For palladium (Pd), the first electron affinity is 0.56 eV. The measured first electron affinity of silver (Ag) is 1.30 eV. Cadmium (Cd) has no positive first electron affinity: its atomic anion is unbound. The element indium (In) has a first electron affinity of 0.38 eV. The first electron affinity of tin (Sn) is 1.11 eV. Antimony (Sb) has a first electron affinity of 1.05 eV. Tellurium (Te) has a first electron affinity of 1.97 eV. The first electron affinity of iodine (I) is 3.06 eV. The first electron affinity of xenon (Xe) is not positive, as its atom forms no stable anion. The first electron affinity of cesium (Cs) is 0.47 eV.